Computed values

compound, space group, functional, result, experiment
Zr2Cu, "I4/mmm, no. 139", DFT-r2SCAN, C_p(300 K) 74.1 J/(mol K); specific heat capacity at 300 K 0.301 J g⁻¹ K⁻¹; molar electronic heat capacity C_e 1.2 J/(mol K), -
MnRhAs, "P-62m, no. 189", DFT-r2SCAN, C_p(300 K) 73.8 J/(mol K); specific heat capacity at 300 K 0.317 J g⁻¹ K⁻¹; molar electronic heat capacity C_e 0.9 J/(mol K), -
B2 IrAl, "Pm-3m, no. 221", DFT-r2SCAN, C_p(300 K) 45.4 J/(mol K); specific heat capacity at 300 K 0.207 J g⁻¹ K⁻¹; molar electronic heat capacity C_e 0.4 J/(mol K), -
scandium monotelluride (ScTe), "P63/mmc, no. 194", DFT-r2SCAN, C_p(300 K) 49.8 J/(mol K); specific heat capacity at 300 K 0.289 J g⁻¹ K⁻¹; molar electronic heat capacity C_e 0.8 J/(mol K), -
Hf3Ni2Si3, "Cmcm, no. 63", DFT-r2SCAN, C_p(300 K) 183.2 J/(mol K); specific heat capacity at 300 K 0.249 J g⁻¹ K⁻¹; molar electronic heat capacity C_e 2.4 J/(mol K), -
CaMnGe, P4/nmm, DFT-r2SCAN, C_p(300 K) 72.3 J/(mol K); specific heat capacity at 300 K 0.431 J g⁻¹ K⁻¹, -
Bi12NbO20, "I23, no. 197", DFT-r2SCAN, C_p(300 K) 713 J/(mol K); specific heat capacity at 300 K 0.244 J g⁻¹ K⁻¹; molar electronic heat capacity C_e 3 J/(mol K), -
HfMn6Ge6, "P6/mmm, no. 191", DFT-r2SCAN, C_p(300 K) 308 J/(mol K); specific heat capacity at 300 K 0.326 J g⁻¹ K⁻¹; molar electronic heat capacity C_e 3 J/(mol K), -
molybdenum mononitride (MoN), "P63/mmc, no. 194", DFT-r2SCAN, C_p(300 K) 39.4 J/(mol K); specific heat capacity at 300 K 0.358 J g⁻¹ K⁻¹; molar electronic heat capacity C_e 0.6 J/(mol K), -
Pd2B, "Pnnm, no. 58", DFT-r2SCAN, C_p(300 K) 65.1 J/(mol K); specific heat capacity at 300 K 0.291 J g⁻¹ K⁻¹; molar electronic heat capacity C_e 0.6 J/(mol K), -
Fe5B3, "I4/mcm, no. 140", DFT-r2SCAN, C_p(300 K) 160.8 J/(mol K); specific heat capacity at 300 K 0.516 J g⁻¹ K⁻¹; molar electronic heat capacity C_e 2.4 J/(mol K), -
Sc8Te, P-62m, DFT-r2SCAN, C_p(300 K) 221.4 J/(mol K); specific heat capacity at 300 K 0.454 J g⁻¹ K⁻¹; molar electronic heat capacity C_e 6.3 J/(mol K), -
D03-ordered Fe3Co, -, DFT-r2SCAN, C_p(300 K) 92.4 J/(mol K); specific heat capacity at 300 K 0.408 J g⁻¹ K⁻¹; molar electronic heat capacity C_e 1.2 J/(mol K), -
Si3C, "P-4m2, no. 115", DFT-r2SCAN, C_p(300 K) 71.6 J/(mol K); specific heat capacity at 300 K 0.743 J g⁻¹ K⁻¹; molar electronic heat capacity C_e 0.4 J/(mol K), -
ZrMnP, "Pnma, no. 62", DFT-r2SCAN, C_p(300 K) 68.7 J/(mol K); specific heat capacity at 300 K 0.387 J g⁻¹ K⁻¹; molar electronic heat capacity C_e 0.6 J/(mol K), -
Mg4Ir7As6, "Im-3m, no. 229", DFT-r2SCAN, C_p(300 K) 411 J/(mol K); specific heat capacity at 300 K 0.217 J g⁻¹ K⁻¹; molar electronic heat capacity C_e 3 J/(mol K), -
Ta2AlC MAX phase, "P63/mmc, no. 194", DFT-r2SCAN, C_p(300 K) 82.8 J/(mol K); specific heat capacity at 300 K 0.206 J g⁻¹ K⁻¹; molar electronic heat capacity C_e 0.8 J/(mol K), "heat capacity 94 J/(mol K) (ceramic, 298 K)"
Co2MnAl, Fm-3m, DFT-r2SCAN, C_p(300 K) 91.2 J/(mol K); specific heat capacity at 300 K 0.456 J g⁻¹ K⁻¹; molar electronic heat capacity C_e 1.6 J/(mol K), -
L12 Ni3Ge, "Pm-3m, no. 221", DFT-r2SCAN, C_p(300 K) 96.0 J/(mol K); specific heat capacity at 300 K 0.387 J g⁻¹ K⁻¹; molar electronic heat capacity C_e 1.2 J/(mol K), -
Zr6Co7Al16, Fm-3m, DFT-r2SCAN, C_p(300 K) 655 J/(mol K); specific heat capacity at 300 K 0.472 J g⁻¹ K⁻¹; molar electronic heat capacity C_e 12 J/(mol K), -
antifluorite Mg2Sn, Fm-3m, DFT-r2SCAN, C_p(300 K) 72.0 J/(mol K); specific heat capacity at 300 K 0.431 J g⁻¹ K⁻¹, heat capacity 72.5 J/(mol K) (300 K)
MoRu3, "P63/mmc, no. 194", DFT-r2SCAN, C_p(300 K) 97.6 J/(mol K); specific heat capacity at 300 K 0.244 J g⁻¹ K⁻¹; molar electronic heat capacity C_e 2.8 J/(mol K), -
Mg8Rh4B, "Fd-3m, no. 227", DFT-r2SCAN, C_p(300 K) 300 J/(mol K); specific heat capacity at 300 K 0.487 J g⁻¹ K⁻¹; molar electronic heat capacity C_e 4 J/(mol K), -
Ag2CuSbS4, "I-42m, no. 121", DFT-r2SCAN, C_p(300 K) 188.0 J/(mol K); specific heat capacity at 300 K 0.355 J g⁻¹ K⁻¹, -
Cu3Au-type MnNi3, -, DFT-r2SCAN, C_p(300 K) 94.4 J/(mol K); specific heat capacity at 300 K 0.409 J g⁻¹ K⁻¹; molar electronic heat capacity C_e 1.6 J/(mol K), -
orthorhombic black phosphorus (P), -, r2SCAN+rVV10, C_p(300 K) 20.8 J/(mol K); specific heat capacity at 300 K 0.671 J g⁻¹ K⁻¹, "heat capacity 21.2 J/(mol K) (black, 298 K)"
famatinite Cu3SbS4, "I-42m, no. 121", DFT-r2SCAN, C_p(300 K) 188.0 J/(mol K); specific heat capacity at 300 K 0.428 J g⁻¹ K⁻¹; molar electronic heat capacity C_e 0.8 J/(mol K), -
ordered Hf0.125Ti0.875N, "Fm-3m, no. 225", DFT-r2SCAN, C_p(300 K) 39.0 J/(mol K); specific heat capacity at 300 K 0.498 J g⁻¹ K⁻¹; molar electronic heat capacity C_e 0.6 J/(mol K), -
α-tin (Sn), -, DFT-r2SCAN, C_p(300 K) 24.2 J/(mol K); specific heat capacity at 300 K 0.204 J g⁻¹ K⁻¹, "heat capacity 25.8 J/(mol K) (298.15 K, evaluated compilation)"
SnGe7, P-43m, DFT-r2SCAN, C_p(300 K) 187.2 J/(mol K); specific heat capacity at 300 K 0.298 J g⁻¹ K⁻¹, -
hexagonal Pd2Ge, P-62m, DFT-r2SCAN, C_p(300 K) 74.7 J/(mol K); specific heat capacity at 300 K 0.261 J g⁻¹ K⁻¹; molar electronic heat capacity C_e 0.6 J/(mol K), -
rock-salt vanadium mononitride (VN), -, DFT-r2SCAN, C_p(300 K) 39.6 J/(mol K); specific heat capacity at 300 K 0.611 J g⁻¹ K⁻¹; molar electronic heat capacity C_e 1.0 J/(mol K), heat capacity 38 J/(mol K) (rock salt)